Computed values

1. Sc6Ni5 (Immm): r2SCAN absorptive part of the interband relative permittivity at 0.5 eV 112, absorptive part of the interband relative permittivity at 0.75 eV 54, absorptive part of the interband relative permittivity at 1 eV 29, absorptive part of the interband relative permittivity at 1.25 eV 15, absorptive part of the interband relative permittivity at 1.5 eV 11, absorptive part of the interband relative permittivity at 2 eV 8.5
2. Ca6In2NS (Fm-3m): r2SCAN+rVV10 S 3p electron count per atom (filled states) 5.4, occupied S 3p band centre relative to the VBM -3.97 eV
3. La2AgO2 (I4/mmm): r2SCAN optical dielectric constant (real part, 633 nm) 5.7, optical dielectric constant (imaginary part, 633 nm) 3.8
4. AgHg2InS2Se2 (Cm): r2SCAN length of lattice vector a 15.58 angstrom, unit-cell parameter b 4.249 angstrom, c 7.308 angstrom, mass per unit volume 6.510 g/cc, average nearest-neighbor distance 2.553 angstrom, angle β between the conventional lattice vectors a and c 116.9 °
5. C18H54B2P2Si4 (P-1): r2SCAN+rVV10 stiffness coefficient c24 -1.6 GPa, stiffness coefficient c25 0.9 GPa, stiffness coefficient c26 2.0 GPa, stiffness coefficient c34 -3.7 GPa, stiffness coefficient c35 3.6 GPa, stiffness coefficient c36 -2.3 GPa
6. Ca2MgO7Si2 (P21/c): r2SCAN shifted to the HSE06 gap direct absorption onset at α = 1 μm⁻¹ 6.97 eV, computed absorption edge offset above E_g 0.46 eV, direct absorption onset at α = 10 μm⁻¹ 7.81 eV, direct absorption coefficient at 589 nm 0.00 per μm, ideal solar cell efficiency for a 0.5 μm thick absorber with direct absorption only 0.0 %
7. Cd2P3SbSn2 (C2), at 300 K: r2SCAN+rVV10 third-order force as a percentage of the second-order force for classical thermal displacements 18, four-phonon share of heat-carrying phonon scattering in per cent 15, coherence contribution to lattice thermal conductivity in percent 1
8. orthorhombic Ba2ZnAs2(010)/cubic Ca3SnO(110) heterojunction, coincidence cell 2: r2SCAN+rVV10 with HSE06 band edges valence band offset ΔE_v (positive if lower in Ca3SnO) -1.51 eV, conduction band offset ΔE_c (positive if lower in Ca3SnO) -0.638 eV
9. cubic MgAl2O4(110) on bcc Ta(110): r2SCAN+rVV10 (remark: an idealized interface; this method failed its lab check) inverse interfacial capacitance density including ionic relaxation -4.3 m²/F, additional equivalent oxide thickness (EOT) including ionic relaxation -1.5 angstrom
10. Na6NpO6 (R-3): r2SCAN shifted to the HSE06 gap ordinary index n_o at 589 nm (E ⊥ c) 1.75, c-axis refractive index at 589 nm 1.77
11. Ga3IrSc4 (Pmm2): r2SCAN stiffness coefficient c44 65.2 GPa, stiffness coefficient c55 27.0 GPa, stiffness coefficient c66 92.7 GPa
12. Pd3Se4 (R-3m): r2SCAN+rVV10 Pugh's ductility index (B/G) 2.57, compressional wave velocity 3.64 km s⁻¹, sound velocity v_T (shear mode) 1.84 km s⁻¹, mean acoustic wave velocity 2.06 km s⁻¹, T_Debye 228 K, minimal lattice thermal conductivity (k_min) 0.56 W m⁻¹ K⁻¹
13. Ni2Cu6Au (R-3m): r2SCAN 450 nm reflectance 63 %, 550 nm reflectance 67 %, 633 nm reflectance 66 %, 650 nm reflectance 66 %
14. Al2Fe7 (P-3m1): PBEsol heat of formation -0.18 eV per atom
15. Na3SmBr6 (R-3), interstitial H, in the growth that favours it most: r2SCAN+rVV10 with HSE06 band edges charge-state +1 formation energy (E_F at the VB maximum) -0.66 eV, charge-state 0 formation energy (E_F at the VB maximum) 2.88 eV, charge-state -1 formation energy (E_F at the VB maximum) 5.78 eV
16. Sn3Si4C3 (R3m), +3% biaxial strain in the (0001) plane, other dimensions held: r2SCAN (remark: doubtful: the k-mesh, or the interpolation on it, may be too coarse) lowest ω_opt(Γ) (< 0 if imaginary) 45.00 cm-1
17. BaTiO3/KNbO3 heterostructure on a (001) SrTiO3 substrate: a dielectric-dependent hybrid with spin–orbit coupling computed energy gap of BaTiO3 3.203 eV, computed energy gap of KNbO3 2.983 eV
18. Cu2P3Sc2 (C2/m): r2SCAN B_0 110 GPa
19. wurtzite GaP (P63mc), +1.5% biaxial strain in the (10-10) plane, other dimensions held: LDA computed minimum direct energy gap 1.199 eV [experiment: GaP (P63mc): band gap = 2.19 eV (nanostructure, film, 10 K, photoluminescence excitation)]
20. SiTe2 (Ibam), -1.5% biaxial strain in the (001) plane: rVV10 lowest ω_opt(Γ) (< 0 if imaginary) 51.11 cm-1
21. monoclinic Ga2O3, O–O complex (O_i–O_i): r2SCAN E_bind ((O_i-O_i)⁺² formed from O_i⁺¹ + O_i⁺¹, positive if bound) -0.14 eV, E_bind ((O_i-O_i)⁰ formed from O_i⁰ + O_i⁰, positive if bound) 0.26 eV, E_bind ((O_i-O_i)⁻² formed from O_i⁻² + O_i⁰, positive if bound) 1.09 eV
22. AuInS (P21/c), F on S's site: HSE06 donor level (0/+1) above E_v 1.37 eV, donor ionization energy (0/+1) 0.02 eV
23. Ag3Ba2Sb4Sn (P-4m2): r2SCAN+rVV10 Fermi-level density of states 0.20 per eV per atom
24. Y6SnSe5 (C2/m): r2SCAN+rVV10 ρλ along the worst axis 19.7 ×10⁻¹⁶ Ω m²
25. PbRb2S4Zn2 (C2/m): r2SCAN+rVV10 electron band mass 0.51 m_0
26. InGeSbO6 (P42nm): r2SCAN average Bader volume of In 11.0 Å³, average Bader volume of Ge 6.2 Å³, average Bader volume of Sb 9.1 Å³, average Bader volume of O 12.4 Å³
27. CdOSc2 (R-3m): r2SCAN B_0 101 GPa
28. CMgSc2Ti (P4/mmm): r2SCAN total magnetic moment per atom 0.00 Bohr magnetons per atom
29. NbO3Rb (R3m): vdW-DF2 heat of formation -2.87 eV per atom
30. amorphous Fe64Ta20Si16: r2SCAN (remark: a learned potential made the glass; some cells are partly ordered) dens. 9.74 g/cc
31. Na2Te2O5 (C2/c), Nb on Te's site, site 8f at 0.06 0.5 0.18: r2SCAN with HSE06 band edges acceptor ionization energy (−1/0) 2.39 eV, acceptor level (−1/0) below E_c 1.70 eV
32. CaMn3O4 (Pmn21): r2SCAN B_0 109 GPa